{"compound": "β-O", "system": "biaxial ε∥ = -1%, (0001) plane", "method": "rVV10", "highest spin magnetic moment among all atomic sites [μ_B]": 0.646, "strain energy Es [meV per atom]": 0.123, "mean biaxial stress (tension positive) [GPa]": -0.115}
{"compound": "YNbN2", "space_group": "Pnma", "method": "r2SCAN meta-GGA", "bulk elastic modulus [GPa]": 223}
{"compound": "L10 CoPt", "method": "DFT-LDA", "total magnetic moment per atom [Bohr magnetons per atom]": 1.07, "measured": "net moment = 1.2 μB/atom"}
{"compound": "InAl4N5", "space_group": "R-3m", "system": "biaxial ε∥ = +0.8%, (0001) plane", "method": "r2SCAN meta-GGA", "remark": "without LO-TO splitting", "ω_max(Γ) [cm^-1]": 804}
{"compound": "AuPO4", "space_group": "C2/c", "method": "r2SCAN meta-GGA", "r2SCAN gap without SOC [eV]": 2.23}
{"compound": "Sc5NbZn4", "space_group": "P4/mmm", "method": "r2SCAN meta-GGA", "color coordinate L*": 75, "a*": -1, "color parameter b*": 0.00, "chroma in the CIE L*a*b* colour space": 1}
{"compound": "Mo2Ga3Al4", "space_group": "C2/m", "method": "r2SCAN meta-GGA", "C_abs/V of a small sphere in water (400–700 nm) [μm²/μm³]": 6.8, "C_abs/V of a small sphere in water (700–1350 nm) [μm²/μm³]": 3.4}
{"compound": "CaPu2Te4", "space_group": "I-42d", "method": "r2SCAN+rVV10", "total magnetic moment per atom [Bohr magnetons per atom]": 1.43}
{"compound": "Sr2BiVO6", "space_group": "Cmc21", "method": "r2SCAN meta-GGA", "C11 [GPa]": 118, "C12 [GPa]": 24.8, "C13 [GPa]": 51.0, "C22 [GPa]": 68.3, "C23 [GPa]": 40.4, "C33 [GPa]": 152}
{"compound": "BiTaO4", "space_group": "P-1", "method": "r2SCAN meta-GGA", "averaged Bi self-IFC [N/m]": 178, "averaged Ta self-IFC [N/m]": 484, "averaged O self-IFC [N/m]": 198}
{"compound": "MgCo6As2P2", "space_group": "Amm2", "method": "r2SCAN meta-GGA", "d(log moment)/d(log volume)": 4.76, "bulk modulus −V(∂P/∂V) [GPa]": 177}
{"compound": "BaZn2O3", "space_group": "Immm", "method": "HSE06 hybrid DFT", "calculated E_gap [eV]": 3.14}
{"compound": "Mo2Os7C", "space_group": "P-6m2", "method": "r2SCAN meta-GGA", "mean atomic volume [Å^3/atom]": 13.5}
{"compound": "In5N2P2As", "space_group": "Imm2", "method": "r2SCAN meta-GGA", "remark": "without LO-TO splitting", "ω_max(Γ) [cm^-1]": 481}
{"compound": "PrPdHg", "space_group": "P-62m", "method": "r2SCAN meta-GGA", "Im ε_inter at ħω = 0.5 eV": 91, "Im ε_inter at ħω = 0.75 eV": 58, "Im ε_inter at ħω = 1 eV": 33, "Im ε_inter at ħω = 1.25 eV": 20, "Im ε_inter at ħω = 1.5 eV": 16, "Im ε_inter at ħω = 2 eV": 15}
{"compound": "TiNbCo", "space_group": "Cmcm", "method": "r2SCAN meta-GGA", "reflectance at 450 nm [%]": 57, "reflectance at 550 nm [%]": 60, "reflectance at 633 nm [%]": 61, "reflectance at 650 nm [%]": 61}
{"compound": "Hf3RhCu2", "space_group": "Cmmm", "method": "r2SCAN meta-GGA", "N(EF) including spin-orbit coupling [per eV per atom]": 0.83, "cohesive energy Ec including the spin-orbit interaction [eV per atom]": 5.57}
{"compound": "InCr4S8", "space_group": "F-43m", "method": "r2SCAN meta-GGA", "d(log moment)/d(log volume)": 0.52, "bulk modulus −V(∂P/∂V) [GPa]": 66.2}
{"compound": "AgGaSiS4", "space_group": "I-4", "system": "P substituting for Si, defect formation energy minimized over growth conditions", "method": "r2SCAN with HSE06 band edges", "remark": "further charges may be stable", "energy of defect formation with the Fermi level at the gap centre [eV]": 0.91}
{"compound": "Y4InTe3", "space_group": "Cmmm", "method": "r2SCAN+rVV10", "formation energy per atom [eV per atom]": -1.35}
{"compound": "cubic NiRh2O4", "method": "HSE06 hybrid DFT", "mean atomic volume [Å^3/atom]": 10.9}
{"compound": "Tl2U3TiO12", "space_group": "R-3m", "method": "r2SCAN meta-GGA", "E(VB) − E(VB−1) [eV]": 0.12}
{"compound": "Sr2NiRhO6", "space_group": "Fm-3m", "method": "HSE06 hybrid DFT", "calculated minimum direct energy gap [eV]": 1.19}
{"compound": "Ti2PdGe2", "space_group": "P4/mbm", "method": "HSE06 hybrid DFT", "calculated E_gap [eV]": 0.00}
{"compound": "CaEu(OH)2I2", "space_group": "Cm", "method": "r2SCAN meta-GGA", "mean atomic volume [Å^3/atom]": 22.1}
{"compound": "Zr7Co2Au2", "space_group": "Imm2", "method": "r2SCAN meta-GGA", "N(EF) including spin-orbit coupling [per eV per atom]": 0.81}
{"compound": "monolayer ZrS2 on Cu(111)", "method": "r2SCAN+rVV10", "unrelaxed work of adhesion [J m⁻²]": 1.13, "interlayer spacing at the contact [Å]": 2.18, "contact work function [eV]": 4.91, "vacuum-level shift ΔE_vac upon sheet adsorption [eV]": 0.297}
{"compound": "MgSc2SnO6", "space_group": "R3", "method": "DFT (PBEsol)", "remark": "without LO-TO splitting", "ω_max(Γ) [cm^-1]": 633}
{"compound": "La2IBr5", "space_group": "Pm", "method": "r2SCAN+SOC", "valence-band spin splitting [meV]": 0.00, "magnitude of the conduction-band spin splitting [meV]": 10}
{"compound": "HfTi2C", "space_group": "R-3m", "method": "r2SCAN meta-GGA", "absolute value of the nuclear quadrupole coupling constant of titanium [MHz]": 1.41, "frequency of the uppermost Ti NQR line [MHz]": 0.303, "zz component of the C electric-field-gradient tensor in its principal axis system [×10²¹ V/m²]": 0.19, "C-site field-gradient asymmetry parameter": 0.00}
{"compound": "BaGe2P2", "space_group": "P42mc", "method": "r2SCAN+SOC", "remark": "The undoped crystal's own electrons and holes change the coefficient by 10 μV/K or more up to 10¹⁸ per cm³ at 900 K, and the second set's often at heavier doping and lower temperature too. Those values hang on the gap, and on giving electrons and holes the same relaxation time. r2SCAN usually makes a gap too narrow. HSE06 gives these bands a gap of 1.25 eV", "Seebeck coefficient Sa of the undoped material at 600 K [μV K⁻¹]": -163, "Seebeck coefficient Sa of the undoped material at 900 K [μV K⁻¹]": -161, "Seebeck coefficient along c at zero doping and T = 600 K [μV K⁻¹]": 178, "Seebeck coefficient along c at zero doping and T = 900 K [μV K⁻¹]": 121}
{"compound": "Ta2VC2", "space_group": "C2/m", "method": "r2SCAN meta-GGA", "g(EF) [per eV per atom]": 0.39}